DFT results

CuCoP2O7 (space group C2), at 4 GPa by PBEsol -> volume 10.3 Å³ per atom [experimental value: CuCoP2O7 (P1) at ambient pressure: volume = 10.79 Å³/atom (293 K, diffraction)]
monoclinic Ga2Sc3YN6 (space group P2/m, monoclinic) by HSE06 -> volume 11.3 Å³ per atom
trigonal ZrSiC2 (space group P3m1, trigonal), +2.4% (0001) biaxial strain by r2SCAN -> volume 13.7 Å³ per atom
AuAg (space group R-3m) by WC -> volume 17.0 Å³ per atom
Pb3SSe2 (space group I4/mmm) by r2SCAN -> volume 28.6 Å³ per atom
monoclinic BiFr4Br (space group C2/c, monoclinic) by r2SCAN+rVV10 -> volume 55.1 Å³ per atom
orthorhombic Ga5N2P2As (space group Imm2, orthorhombic) by PBEsol -> volume 16.6 Å³ per atom
MoSe3 (space group P6322) by PET-MAD-S 1.6 (machine-learned potential) -> volume 22.4 Å³ per atom
trigonal Al2NbTi3 (space group P-3m1, trigonal) by HSE06 -> volume 16.4 Å³ per atom
Mn2N (space group P63/mmc), +1.2% biaxial strain in the (0001) plane by r2SCAN -> volume 8.7 Å³ per atom
TiNi2Pd2Cu3 (space group P4mm) by PET-OMat-S (machine-learned potential) -> volume 12.8 Å³ per atom
orthorhombic EuF3 by r2SCAN -> volume 12.7 Å³ per atom [experimental value: volume = 12.74 Å³/atom (diffraction)]
monoclinic ordered Rb0.5Li0.5F (space group C2/c, monoclinic) by r2SCAN -> volume 15.6 Å³ per atom [experimental value: volume = 15.92 Å³/atom (diffraction)]
Li2InGaSe2Te2 (space group Aem2) by PET-OMAD-S+D3(BJ) (machine-learned potential) -> volume 26.1 Å³ per atom
tetragonal AlFe4Hf5 (space group P4/mmm, tetragonal) by PBEsol -> volume 15.5 Å³ per atom
pyrochlore TaTlO3 by r2SCAN -> volume 15.2 Å³ per atom